Compound & Symmetry & Theory & Formation energy [eV/atom] & experiment \\
\hline
CaAl6 & P42/mnm & r2SCAN & -0.11 & - \\
farringtonite Mg$_3$(PO$_4$)$_2$ & No. 14 & r2SCAN+rVV10 & -2.89 & formation enthalpy = -3780 kJ/mol (powder, 298 K, tabulated thermochemical value) \\